Formula	Space group	Case	Functional	Remark	Result	experiment
Li2CdPb	F-43m	-	HSE06	-	bandgap calculated with spin–orbit coupling (SOC) 0.00 eV	-
Be3AlN3	P63/mmc	-	r²SCAN	-	shear modulus of elasticity 201 GPa; tensile modulus 471 GPa	-
Co2O(PO4)	I41/amd	(103) slab, top layer O, then O, Co and O	r²SCAN	-	WF 7.26 eV	-
HfTiNb2Ge2	I4mm	-	r2SCAN+SOC	-	electronic DOS in a window of about ±0.2 eV centered on the Fermi energy 0.489 states/eV per atom	-
Rh2CoSn	I4/mmm	(112) surface	r²SCAN	-	WF 4.72 eV	-
Cu2ZnSiSe2S2	C2	-	r²SCAN	-	refractive index for light polarized at θ = 36° from z and φ = 180° from x 2.701; nb 2.704; refractive index for light polarized at θ = 54° from z and φ = 0° from x 2.795	-
SrCa2As2	P-3m1	-	r2SCAN+rVV10	-	dE_g/dP -35.0 meV/GPa; computed ∂Eg/∂(ln V) 1.40 eV; bulk modulus under hydrostatic loading 40.1 GPa	-
TiAu4(100) slab	I4/m	d_slab = 9.7 Å	MS-B86bl	-	WF 4.92 eV	-
WIr2Ga	P4/mmm	-	PBEsol	without LO-TO splitting	ω_max(Γ) 230 cm^-1	-
tetragonal AlInP2(001) [zincblende (100)] on tetragonal BiOF(001)	-	-	r2SCAN+rVV10	-	ideal work of separation (W_sep) 0.475 J m⁻²; smallest cross-interface atomic separation 2.33 angstrom; interface dipole (ID) 0.837 eV	-
YPd6Ga4	P-6m2	-	r²SCAN	-	yttrium electric field gradient (Vzz) -4.94 ×10²¹ V/m²; EFG asymmetry parameter η at the Y site 0.00	-
Be2PN3	Cmc21	temperature: 300	r2SCAN+rVV10	-	lattice contribution to the thermal conductivity at 300 K, maximized over direction (Boltzmann equation, r2SCAN functional) 144.86 W m⁻¹ K⁻¹; lattice contribution to the thermal conductivity at 300 K (directional average, single isotope per element, r2SCAN + BTE) 122.57 W m⁻¹ K⁻¹; τ_4ph⁻¹/τ_tot⁻¹ for heat-carrying modes (r2SCAN-BTE, T = 300 K) 2.7 %; Λ at κ_cum/κL = 0.5 (r2SCAN phonon BTE, 300 K) 142.9 nm; κL along a at 300 K (BTE, r2SCAN) 102.29 W m⁻¹ K⁻¹; lattice thermal conductivity along the b axis at 300 K (BTE, r2SCAN) 119.88 W m⁻¹ K⁻¹	-
amorphous Si–La–O–N (21.8 at.% Si, 18.5 at.% La, 36.4 at.% O and 23.3 at.% N)	-	-	r²SCAN	a learned potential made the glass	energy of formation (E_form) -2.541 eV/atom	-
gillespite-type BaCrSi4O10	-	-	r2SCAN+U	-	pressure coefficient of the highest-frequency mode 8.1 cm-1/GPa; Grüneisen parameter γi of the highest-wavenumber mode 0.53; minimum mode Grüneisen parameter γ_min (ω ≥ 50 cm-1) -6.5; volumetric elastic modulus 85 GPa	-
ScCrRu4Ga2	P4/mmm	-	r²SCAN	-	scandium 3d density of states at the Fermi energy per eV per scandium atom 0.33; chromium 3d density of states at the Fermi energy per eV per chromium atom 0.48; ruthenium 4d density of states at the Fermi energy per eV per ruthenium atom 0.91; gallium 4s density of states at the Fermi energy per eV per gallium atom 0.056; gallium 4p density of states at the Fermi energy per eV per gallium atom 0.20	-
Cu2MgSiTeSe3	Cm	temp. 600 K	r²SCAN	-	κ_lat (a axis) 1.9 W m⁻¹ K⁻¹; lattice contribution to the b-axis thermal conductivity 2.1 W m⁻¹ K⁻¹; κ_lat (c axis) 1.8 W m⁻¹ K⁻¹	-
ZrPt6Ag	Amm2	-	SevenNet-l3i5 (machine-learned potential)	-	Voigt–Reuss–Hill shear modulus 57.63 GPa; Young's modulus E in the Hill approximation 158.1 GPa; highest zone-center phonon frequency of the computed cell 194.9 cm^-1; ΔE vs. P4/mmm order -7.672 meV per atom; νH 0.372; aggregate compressional wave velocity VP 4.040 km s⁻¹	-
Y5ZrN4F4	P2/m	-	r2SCAN+D4	-	minimum plasma frequency over polarization directions 0.51 eV; intermediate-to-maximum principal plasma frequency ratio 0.95; integrated solar absorptance A_sol of an optically flat surface 46 %	-
orthorhombic Fe3Al2Si4(001) on hexagonal GaS(0001)	-	-	r2SCAN+rVV10	-	smallest cross-interface atomic separation 2.17 angstrom; interface dipole (ID) -0.269 eV	-
Pd(O2)F2	P-1	-	r2SCAN+rVV10	-	C11 44.8 GPa; C12 20.8 GPa; C13 29.7 GPa; C22 66.9 GPa; C23 41.9 GPa; C33 101 GPa	-
Hf5Ir3B	P63/mcm	-	PBEsol	-	shear modulus of elasticity 38 GPa; tensile modulus 108 GPa	-
zircon-type ScVO4	I41/amd	-	HSE06	-	volume 11.7 A^3/atom	volume 11.79 Å³/atom (296 K, diffraction)
Y2MgSe4	Pnma	-	r2SCAN+rVV10 shifted to the HSE06 gap	-	refractive index n along [100] at λ = 589 nm 2.53; refractive index nb at 589 nm 2.55; refractive index n in the crystallographic c direction at λ = 589 nm 2.51	-
Zr3Pd4Bi2Sb2(001) slab	I-42m	top layer a half-occupied layer of ZrBi2, then 2 Pd, from the bulk band edges	HSE06	-	valence band maximum below the vacuum level 4.33 eV	-